Calculated properties

* AgZnPO₄ (silver zinc phosphate) in #14, negative charge carriers (e⁻): HSE06 + SOC Seebeck coefficient at 600 K (doping 1e+18 per cm³) -492 μV/K, Seebeck coefficient at 600 K (doping 1e+19 per cm³) -297 μV/K, Seebeck coefficient at 600 K (doping 1e+20 per cm³) -124 μV/K
* glassy FeNiP (atomic ratio Fe:Ni:P = 69:17:14): DFT-r2SCAN (remark: a learned potential made the glass; some cells are partly ordered) harmonic heat capacity (500 K) 0.456 J/(g K), harmonic heat capacity (600 K) 0.461 J/(g K)
* Ba4InGa5Si2 in Imm2: optB88-vdW volume 29 Å³ per atom
* ScHfPt intermetallic in #62: DFT-r2SCAN field gradient Vzz (Sc) -1.87 ×10²¹ V/m², field gradient's asymmetry (Sc) 0.04, quadrupole coupling size (Sc) 9.97 MHz, highest NQR line (Sc) 2.14 MHz, field gradient Vzz (Hf) 13.4 ×10²¹ V/m², field gradient's asymmetry (Hf) 0.25
* barium palladium sulfide (BaPdS₂) in #63: DD-r²SCANH with spin-orbit coupling theoretical band gap 1.3 eV
* NaAuPbSe2 in P2/c: DFT-r2SCAN lattice constant a 7.325 Å, lattice constant b 4.898 Å, lattice constant c 7.859 Å, density 7.028 g/cm³, mean distance to the nearest neighbour 2.642 Å, β of the conventional cell 101.3 °
* Sc4Rh3Pd in R-3m: DFT-r2SCAN absorption of a small sphere in water (400 to 700 nm) 23 μm²/μm³, absorption of a small sphere in water (700 to 1350 nm) 7.0 μm²/μm³
* ZnZrF₆ (zinc fluorozirconate) in #225: DFT-r2SCAN mean electron mass 25.00 electron masses
* barium aluminum tantalum oxide (BaAlTaO₅) in #15, negative charge carriers (e⁻): HSE06 + SOC Seebeck coefficient at 900 K (doping 1e+18 per cm³) -787 μV/K, Seebeck coefficient at 900 K (doping 1e+19 per cm³) -589 μV/K, Seebeck coefficient at 900 K (doping 1e+20 per cm³) -390 μV/K, Seebeck coefficient at 900 K (doping 1e+21 per cm³) -190 μV/K
* BiGaSe3 in Ama2: r²SCAN + SOC (remark: The undoped crystal's own electrons and holes change the coefficient by 10 μV/K or more up to 10¹⁸ per cm³ at 900 K, and the second set's often at heavier doping and lower temperature too. Those values hang on the gap, and on giving electrons and holes the same relaxation time. r2SCAN usually makes a gap too narrow. HSE06 gives these bands a gap of 1.48 eV) undoped conductivity over relaxation time (600 K) 3.8e-05 ×10¹⁸ per Ω m s, undoped conductivity over relaxation time (900 K) 0.0038 ×10¹⁸ per Ω m s
* Nb₅WMo₄ intermetallic in #123: DFT-PBEsol volume 16 Å³ per atom
* LaYRhZn in F-43m: DFT-r2SCAN mean Bader charge (La) 1.23 e, mean Bader charge (Y) 1.55 e, mean Bader charge (Rh) -1.87 e, mean Bader charge (Zn) -0.92 e
* Pd₄CuAl₃ intermetallic in #123: DFT-r2SCAN colour CIELAB (L*) 83, colour CIELAB (a*) 1, colour CIELAB (b*) 19, colour CIELAB (C*) 19
* ZrPt5Al in Cmmm, (171) surface: DFT-r2SCAN surface energy 1.8 J/m²
* AuSBr in P21/c: r²SCAN+rVV10 layer thickness between outermost nuclei 4.13 Å, layer spacing in the crystal 6.29 Å, shortest contact between layers 3.34 Å
* Hf4CN2 in I-4m2: HSEsol theoretical band gap 0.0 eV
* Y4RuIn in F-43m: DFT-r2SCAN plasma frequency 1.33 eV, rms Fermi velocity 1.57 ×10⁵ m/s, resistivity times mean free path 46.4 ×10⁻¹⁶ Ω m²
* Cd2Sn2Sb3P in C2: HSE06 + SOC undoped Seebeck coefficient with scattering by density of states (300 K) -452 μV/K, undoped Seebeck coefficient with scattering by density of states (600 K) -214 μV/K, undoped Seebeck coefficient with scattering by density of states (900 K) -140 μV/K
* tin silicide (SnSi₂) in #119, biaxially strained by +2% in the (001) plane: DFT-PBEsol energy relative to the unstrained cell 6.713 meV/atom, mean in-plane stress, positive in tension 2.221 GPa
* CuAu-I ordered InGaAs₂ in #115, Ga vacancy defect (v_Ga): r²SCAN+rVV10 with HSE06 band edges (remark: further charges may be stable) zero phonon line (hole capture at charge -3) 0.48 eV, relaxation energy (hole capture at charge -3) 0.07 eV, emission peak if radiative (hole capture at charge -3) 0.40 eV, emission width at 300 K (hole capture at charge -3) 0.15 eV
* SrLa₈Ir₄ intermetallic in #12: DFT-r2SCAN electrons per atom (filled shells, La 5d) 2.1, band centre from the Fermi level (filled shells, La 5d) -2.15 eV, electrons per atom (filled shells, La 4f) 0.2, band centre from the Fermi level (filled shells, La 4f) -2.41 eV, electrons per atom (filled shells, Ir 5d) 8.0, band centre from the Fermi level (filled shells, Ir 5d) -2.88 eV
* thallium fluoride (Tl₃F₅) in #62: r²SCAN0 energy of formation -2.0 eV per atom
* LaYPt₄In₂ intermetallic in #187: DFT-r2SCAN unscreened plasma energy of free electrons 4.51 eV, least unscreened plasma energy over polarisations 3.62 eV, lowest plasmon 12.11 eV, plasmonic quality −ε1/ε2 at 633 nm 0.37, sunlight absorbed by an opaque piece 39 %, daylight through a 10 nm film 38 %
* Ni₅Pt₂Cu₂ intermetallic in #12: DFT-r2SCAN sizes of spin moments (with spin-orbit coupling, Ni) 0.78 μB, sizes of spin moments (with spin-orbit coupling, Pt) 0.26 μB, net spin moment (with spin-orbit coupling) 4.11 μB per formula unit
* CoFBr in P21/m: r²SCAN+rVV10 lattice constant a 5.612 Å, lattice constant b 3.477 Å, lattice constant c 6.021 Å, density 4.723 g/cm³, mean distance to the nearest neighbour 2.184 Å, mean distance from Co to its 3 nearest neighbours 2.075 Å
* barium copper plutonium selenide (Ba₂Cu₂PuSe₅) in #12: r²SCAN+rVV10 energy above hull 0.0 meV/atom, cohesive energy 4.57 eV/atom, density 6.74 g/cm³
* SrZn₆Ga₄ intermetallic in #187: DFT-r2SCAN states at the Fermi level per eV per atom of its element (Sr 4d) 0.20, states at the Fermi level per eV per atom of its element (Zn 3d) 0.010, states at the Fermi level per eV per atom of its element (Ga 4s) 0.045, states at the Fermi level per eV per atom of its element (Ga 4p) 0.35
* titanium tin oxide (TiSn₂O₄) in #135: DFT-HSE06 theoretical band gap 1.9 eV [experimental value: band gap = 1.5 eV (powder, surface photovoltage spectroscopy)]
* Co₃Cu intermetallic in #123: DFT (LDA) volume 10 Å³ per atom
* YNiSn intermetallic in #62: DFT-r2SCAN mean on site force constant (Y) 101 N/m, mean on site force constant (Ni) 80 N/m, mean on site force constant (Sn) 143 N/m
* In₃Te₄I in #5: r²SCAN+rVV10 density 5.45 g/cm³, energy above competing phases 41 meV/atom, cohesive energy 2.85 eV/atom
* Hf₂CBi₂ in #166: r²SCAN+rVV10 volume 22 Å³ per atom